We ran rev-vdW-DF2 on 3R-GaSe (+2.4% biaxial strain in the (0001) plane) and found that its volume is 25.7 Å³ per atom. In the lab, unstrained GaSe (P63/mmc) shows a volume of 24.13 Å³/atom (diffraction).